According to DFT-r2SCAN, Tl₅Ag₃(P₂S₆)₂ in C2/c, #15 has a non-SOC r2SCAN band gap of 1.96 eV.
At the DFT-r2SCAN level, Rb₅SbO₄Br₂ in Amm2, #38 shows a non-SOC r2SCAN band gap of 3.11 eV.
At the DFT-r2SCAN level, elpasolite-type (NH₄)₂NaInF₆ shows a non-SOC r2SCAN band gap of 6.18 eV.
At the DFT-r2SCAN level, In3AsP2 in Cc shows a non-SOC r2SCAN band gap of 0.77 eV.
According to DFT-r2SCAN, NaRhSi₂O₆ in C2/c, #15 has a non-SOC r2SCAN band gap of 2.11 eV.
At the DFT-r2SCAN level, C₁₁H₁₄OS in P1̄, #2 shows a non-SOC r2SCAN band gap of 3.34 eV.
At the DFT-r2SCAN level, RbHf2Br9 in P2/c shows a non-SOC r2SCAN band gap of 3.36 eV.
According to DFT-r2SCAN, Na₂PbTeO₆ in Pnn2, #34 has a non-SOC r2SCAN band gap of 1.63 eV.
According to DFT-r2SCAN, NaIn₂I₃ in Immm, #71 has a non-SOC r2SCAN band gap of 1.70 eV.
At the DFT-r2SCAN level, SrSn4Se5 in Immm shows a non-SOC r2SCAN band gap of 0.28 eV.
At the DFT-r2SCAN level, RbCe2SbS8 in Cm shows a non-SOC r2SCAN band gap of 1.10 eV.
At the DFT-r2SCAN level, SnSbO₄ in Cmmm, #65 shows a non-SOC r2SCAN band gap of 0.61 eV.
At the DFT-r2SCAN level, polar orthorhombic hafnium dioxide in Pca2₁, #29 shows a non-SOC r2SCAN band gap of 4.94 eV. When HfO2 (phase not stated) is measured, the band gap is 5.78 eV.
According to DFT-r2SCAN, ordered LiTa₀.₅Nb₀.₅O₃ in P4mm, #99 has a non-SOC r2SCAN band gap of 2.55 eV.
At the DFT-r2SCAN level, 3R-molybdenum sulfoselenide shows a non-SOC r2SCAN band gap of 0.96 eV. Experimentally, MoSeS (P3m1) has an optical gap of 1.78 eV (film, 1 layer, 0 K, photoluminescence of the neutral exciton).
At the DFT-r2SCAN level, NaB3SeO7 in P21/c shows a non-SOC r2SCAN band gap of 5.00 eV.
At the DFT-r2SCAN level, Cs2BiGaBr6 in I4/m shows a non-SOC r2SCAN band gap of 0.83 eV.
At the DFT-r2SCAN level, InAlTeO₆ in P3̄1c, #163 shows a non-SOC r2SCAN band gap of 2.83 eV.
According to DFT-r2SCAN, BaCaPuO6 in P-31c has a non-SOC r2SCAN band gap of 0.74 eV.
At the DFT-r2SCAN level, Na₃LaTi₂Nb₂O₁₂ in C2, #5 shows a non-SOC r2SCAN band gap of 2.60 eV.
At the DFT-r2SCAN level, CaP₄O₁₁ in P2₁/c, #14 shows a non-SOC r2SCAN band gap of 6.28 eV.
According to DFT-r2SCAN, SnGe₂Te₂Se in Cmc2₁, #36 has a non-SOC r2SCAN band gap of 0.51 eV.
At the DFT-r2SCAN level, C6H5NO5S in P-1 shows a non-SOC r2SCAN band gap of 3.59 eV.
At the DFT-r2SCAN level, AgWSbO₆ in P3̄1c, #163 shows a non-SOC r2SCAN band gap of 0.82 eV.
According to DFT-r2SCAN, C4H7AsO2S2 in Fdd2 has a non-SOC r2SCAN band gap of 3.59 eV.
According to DFT-r2SCAN, Ba₃Ca(CN₂)N₂ in Pnma, #62 has a non-SOC r2SCAN band gap of 1.61 eV.
At the DFT-r2SCAN level, Ga2Te2Se in Cc shows a non-SOC r2SCAN band gap of 0.76 eV. As measured, Ga2Te2Se (defect zincblende with ordered vacancy planes, F-43m) has a band gap of 1.22 eV (optical transmission and reflectance).
At the DFT-r2SCAN level, SrMg₃TiN₄ in I4₁/a, #88 shows a non-SOC r2SCAN band gap of 3.06 eV.
At the DFT-r2SCAN level, Cu₃VTe₃Se in R3m, #160 shows a non-SOC r2SCAN band gap of 0.65 eV.
At the DFT-r2SCAN level, BaAg2GeS4 in I-42m shows a non-SOC r2SCAN band gap of 1.04 eV. Experiment gives it a band gap of 2.02 eV (tetragonal).
At the DFT-r2SCAN level, Ra₂SrUO₆ in P2₁/c, #14 shows a non-SOC r2SCAN band gap of 2.50 eV.
At the DFT-r2SCAN level, C7H4ClFO in P21/c shows a non-SOC r2SCAN band gap of 3.36 eV.